We ran PBEsol on tetragonal ordered CuIn<sub>0.5</sub>Ga<sub>0.5</sub>Te<sub>2</sub> (I-42m, tetragonal) ((001)-plane biaxial strain: +0.5%) and found that its theoretical band gap E<sub>g</sub> is 0.00 eV. As measured, CuIn0.5Ga0.5Te2 (alloy, I-42d) has a band gap of 1.27 eV (film, optical absorption).

We ran r2SCAN on tetragonal Mo<sub>2</sub>Pt<sub>9</sub>Zn intermetallic (P4/mmm, tetragonal) (remark: metallic, and in good metals electrons carry most of the heat) and found that its bulk modulus divided by modulus of rigidity is 2.63, its longitudinal speed of sound is 4.60 km s⁻¹, its shear-wave speed c<sub>s</sub> is 2.31 km s⁻¹, its average sound velocity is 2.59 km s⁻¹, its T<sub>D</sub> is 312 K and its minimum phonon thermal conductivity is 0.84 W/(m K).